DFT results

1. trigonal Ag3Pt6Ir (space group P3m1): DFT-PBEsol (remark: doubtful) density of states within about 0.2 eV of the Fermi level 1.038 states/eV per atom
2. rhombohedral Mo2VTiO6 (space group R3), (0001) in-plane biaxial strain of +2.4%: DFT (r2SCAN) (remark: doubtful: the cells may be in different spin or electronic states, so their differences needn't come from the stated change) density of states within about 0.2 eV of the Fermi level 0.335 states/eV per atom, spin polarisation near the Fermi level 68.22 %, largest spin moment on one atom 1.499 μB, energy relative to the unstrained cell 50.68 meV/atom, mean in-plane stress, positive in tension 1.386 GPa
3. monoclinic Zn4CuPt (space group C2/m): BEEF-vdW density of states within about 0.2 eV of the Fermi level 0.301 states/eV per atom
4. cubic InCoMn2 (space group F-43m): optPBE-vdW (remark: not the ground state) density of states within about 0.2 eV of the Fermi level 0.717 states/eV per atom, mean Fermi velocity 3.074 10⁵ m/s, spin polarisation near the Fermi level -30.10 %, largest spin moment on one atom 3.416 μB
5. tetragonal Rh (space group I4/mmm): AM05 density of states within about 0.2 eV of the Fermi level 1.536 states/eV per atom, mean Fermi velocity 5.118 10⁵ m/s
6. L12 CrPt3 (space group Pm-3m), +1.5% biaxial strain in the (001) plane, other dimensions held: DFT (LDA) density of states within about 0.2 eV of the Fermi level 1.222 states/eV per atom, spin polarisation near the Fermi level 58.80 %, largest spin moment on one atom 2.714 μB, energy relative to the unstrained cell 12.62 meV/atom, mean in-plane stress, positive in tension 9.034 GPa; vs observed: unstrained CrPt3 (Pm-3m): ordered moment = 2.88 μB (for Cr, polarized neutron diffraction)
7. trigonal Al6CuNi3 (space group P3m1): rMS-RPBEl density of states within about 0.2 eV of the Fermi level 0.232 states/eV per atom
8. ZrPdAg2 (space group I4/mmm): DFT-PBEsol density of states within about 0.2 eV of the Fermi level 0.733 states/eV per atom, mean Fermi velocity 3.000 10⁵ m/s, shear modulus (Hill average) 36.25 GPa, Young's modulus (Hill average) 100.5 GPa, elastic constant C11 189.1 GPa, elastic constant C12 140.6 GPa
9. GaNb2C MAX phase: DFT (r2SCAN) density of states within about 0.2 eV of the Fermi level 0.420 states/eV per atom, energy relative to the R3m structure -2.89 meV/atom
10. V2O (space group P-3m1): HISS density of states within about 0.2 eV of the Fermi level 0.416 states/eV per atom, mean Fermi velocity 3.576 10⁵ m/s
11. tetragonal CuMo4Nb3 (space group I4/mmm): LDA (VWN) density of states within about 0.2 eV of the Fermi level 0.924 states/eV per atom
12. hexagonal CoGeN2 (space group P63/mmc): DFT (LDA) density of states within about 0.2 eV of the Fermi level 0.803 states/eV per atom